compound	space group	system	theory	remark	result	experiment
BaSr2S3	#164	-	DFT (r2SCAN)	-	GH 31.33 GPa; Hill-averaged Young's modulus 77.60 GPa; C11 87.90 GPa; C12 25.95 GPa; C13 33.50 GPa	-
La4Mg3Co2	#10	-	DFT (r2SCAN)	-	rigidity modulus 16.5 GPa; Young's modulus (Y) 42.9 GPa; negative ratio of transverse to axial strain 0.30; ρ_calc 5.02 g/cc; inverse volume compressibility 35.6 GPa; elastic anisotropy index Aᵁ 1.4	-
Sb2SSe2	#160	atomically thin sheet, N = 3 layers	r2SCAN+D3(BJ)	-	cleaving energy 0.36 J m⁻²	-
calcium-ferrite-type CaGa2O4	-	-	r2SCAN, harmonic	-	highest r2SCAN phonon frequency 679 cm-1; r2SCAN frequency of the softest primitive-cell-doubling mode (negative when imaginary) 64 cm-1; ω_upper/ω_lower of the lowest phonon gap (r2SCAN, 1 if none) 1	-
amorphous As28Ge32Se40	-	-	r2SCAN+rVV10	a learned potential made the glass	volumetric mass density 4.624 g/cc; Young's modulus (Y) 26.426 GPa; ⟨CN⟩ 2.923; average distance between bonded atoms 2.439 Å; formation energy E_f -0.076 eV atom⁻¹	-
TaNb2Ru	#216	-	DFT (r2SCAN)	-	density of states at the Fermi level with spin-orbit coupling 0.59 per eV per atom; cohesive energy including spin-orbit coupling 6.85 eV atom⁻¹	-
Zr4C3	C2/m	-	DFT (r2SCAN)	-	ε″ (interband, 0.5 eV) 35; ε″ (interband, 0.75 eV) 26; ε″ (interband, 1 eV) 22; ε″ (interband, 1.25 eV) 17; ε″ (interband, 1.5 eV) 14; ε″ (interband, 2 eV) 14	-
Y2Pt9Zn	P4/mmm	-	DFT (r2SCAN)	-	n(Y 4d) per atom summed over filled states 2.2; DOS-weighted average of E − EF over occupied Y 4d states -3.38 eV; n(Pt 5d) per atom summed over filled states 9.0; DOS-weighted average of E − EF over occupied Pt 5d states -3.13 eV; n(Zn 3d) per atom summed over filled states 10; DOS-weighted average of E − EF over occupied Zn 3d states -7.06 eV	-
GdY3V4O16	#21	-	DFT (r2SCAN)	-	average QTAIM atomic volume of Gd 13.8 Å³; average QTAIM atomic volume of Y 12.0 Å³; average QTAIM atomic volume of V 7.4 Å³; average QTAIM atomic volume of O 15.1 Å³	-
CsVCl3	P63/mmc	-	r2SCAN+U+rVV10	-	V/N 26.8 Å^3/atom	volume 27.28 Å³/atom (diffraction)
ordered Mg0.25Zn0.75F2	#71	-	DFT (r2SCAN)	-	lowest zone-centre optic mode frequency (negative when imaginary) 65.26 cm-1; average high-frequency dielectric constant 2.289; n∞ (orientational average) 1.513	-
Fe2Co	#12	-	DFT (r2SCAN)	-	Fermi-level DOS projected onto Fe 3d orbitals (per eV per Fe atom) 0.28; Fermi-level DOS projected onto Co 3d orbitals (per eV per Co atom) 0.22	-